compound, symmetry, system, functional, remark, result, measured
tetragonal Ca2Cu3ZnGa4, "P-4m2, No. 115", -, r2SCAN, -, "resistivity × MFP, worst axis 14.5 ×10⁻¹⁶ Ω m²", -
rhombohedral Y3RuO6, "R-3, No. 148", -, HSE06, -, computed E_g 2.2 eV, -
triclinic C12H13NO3RuSi, "P-1, No. 2", -, r²SCAN+rVV10 shifted to the HSE06 gap, -, photon energy at which the direct absorption coefficient reaches 1 μm⁻¹ 3.65 eV; computed absorption threshold measured from the band-gap energy 0.13 eV; photon energy at which the direct absorption coefficient reaches 10 μm⁻¹ 4.55 eV; direct-transition absorption coefficient α(589 nm) 0.00 per μm; theoretical maximum power conversion efficiency of a 0.5 μm thick solar cell from direct absorption 0.7 %, -
defect chalcopyrite ZnGa2Te4(110) surface, "I-4, No. 82", "terminated by a half layer of GaTe2, with Te beneath, from the bulk band edges", HSE06, -, surface EA 4.1 eV, -
cubic La6Mg23As, "Fm-3m, No. 225", -, r2SCAN, -, Drude plasma energy ħΩ_p 2.01 eV; root mean square (RMS) electron velocity on the Fermi surface 2.27 ×10⁵ m/s; bulk resistivity × electron mean free path 32.2 ×10⁻¹⁶ Ω m², -
film of tetragonal TiSb2(112) on cubic V(111), -, -, r²SCAN+rVV10, -, ideal work of separation (W_sep) 3.61 J/m^2; shortest interatomic distance across the interface 2.61 angstrom; interfacial contact potential 0.546 eV, -
orthorhombic TaVO5, "Pnma, No. 62", -, r2SCAN, -, volume 16 A^3/atom, volume = 16.19 Å³/atom (diffraction)
ErAs on Cd2SeTe(001), -, -, r2SCAN, -, interface energy -0.292 J/m^2, -
wurtzite InSb, "P63mc, No. 186", +5.4% [1-100]/[0001] shear strain, PET-OMat-S (machine-learned potential), without LO-TO splitting, top zone-centre optical mode 164 cm^-1, "unstrained InSb (zincblende, F-43m): highest zone-centre phonon = 179.6 cm⁻¹ (300 K, polarized micro-Raman)"
FrPdH, Cmcm, -, r²SCAN+rVV10 shifted to the HSE06 gap, -, "refractive index n_a at 589 nm 2.59; n (E ∥ b, λ = 589 nm) 2.59; c-axis refractive index at 589 nm 3.21", -
hexagonal Nb4TaC2N3, "P-6m2, No. 187", -, MACE-MPA-0 (machine-learned potential), -, lowest zone-center optical phonon frequency (negative if imaginary) 65.27 cm^-1, -
tetragonal Mo2IrSi3, "P4/mmm, No. 123", -, r2SCAN, -, lowest zone-center optical phonon frequency (negative if imaginary) 45.76 cm^-1, -